crystal & space group & theory & modulus of volume elasticity [GPa] & experiment \\
\hline
Ge$_{2}$TeSe & R$\bar{3}$m, rhombohedral & r2SCAN & 57 & Ge2TeSe (alloy, R3m): bulk modulus 43 GPa (synchrotron powder XRD in a diamond anvil cell) \\
Bi$_{3}$RuO$_{7}$ & C222$_{1}$, orthorhombic & r2SCAN & 125 & - \\
WO$_{3}$ & P6$_{3}$/mcm, hexagonal & r2SCAN & 140 & WO3 (P21/c): bulk modulus 27 GPa \\